Calculated properties

Formula, Symmetry, Case, Method, Result, measured
durangite (NaAl(AsO4)F), -, -, r2SCAN, density 3.91 g/cm³; energy above competing phases -43 meV/atom; cohesive energy 4.92 eV/atom, "density 3.915 g/cm³ (durangite, monoclinic, calculated from X-ray cell)"
AgSr2BiS4, Cmmm, -, r2SCAN, density 5.10 g/cm³; energy above competing phases 30 meV/atom; cohesive energy 3.93 eV/atom, -
B20 CoSi, P213, -, r2SCAN, shear modulus (Hill average) 132.4 GPa; Young's modulus (Hill average) 336.6 GPa; elastic constant C11 416.6 GPa; elastic constant C12 159.8 GPa; elastic constant C44 135.1 GPa; Poisson's ratio (Hill average) 0.271, "C11 345.3 GPa (single crystal, 300 K), C12 131.3 GPa (single crystal, 300 K), C44 118.5 GPa (single crystal, 6.5 K, sound velocities)"
Ag1 K2 S4 Sb1, I-4, -, r2SCAN, volume 28.4 Å³ per atom, Ag1 K2 S4 Sb1 (Pnn2): volume 27.04 Å³/atom (diffraction)
IrTeI, C2/m, temperature: 300, "Boltzmann equation in PET-MAD, on a structure that the potential relaxed and DFT didn't", "mean lattice thermal conductivity at 300 K by the Boltzmann equation in a learned potential 9.06 W/(m K); mean lattice thermal conductivity with one isotope of each element at 300 K by the Boltzmann equation in a learned potential 9.11 W/(m K); mean width of the phonons, as a share of their frequency, at 300 K by the Boltzmann equation in a learned potential 0.7 %; share of the lattice thermal conductivity that is tunnelling between modes at 300 K by the Boltzmann equation in a learned potential 0.0 %; share of the heat-carrying phonons' scattering that is by four-phonon collisions at 300 K by the Boltzmann equation in a learned potential 5 %; free path beyond which half of the heat is carried at 300 K by the Boltzmann equation in a learned potential 50.5 nm", -
C2 Pd1 Th2, I4/mmm, -, isotropic Eliashberg theory in r2SCAN, superconducting temperature by isotropic Eliashberg theory 0.0 K, -
hafnium nitride iodide, Pmmn, -, HSE06, calculated least direct gap 2.63 eV, -
Cu2 N4 P1 V1, I-4, -, r2SCAN+rVV10, net moment 0.00 μB per atom, -